First-principles data

| crystal | space group | functional | result | lab value |
|---|---|---|---|---|
| Rh7Ba3P2 | R-3m | DFT-r2SCAN | principal EFG component Vzz at the P site -1.05 ×10²¹ V/m²; asymmetry parameter of the electric field gradient at P 0.00 | - |
| B2 nickel monosilicide | Pm-3m | DFT-r2SCAN | bulk modulus K 201 GPa | NiSi (Pnma): bulk modulus = 165 GPa (powder, 300 K, synchrotron X-ray diffraction in a diamond anvil cell) |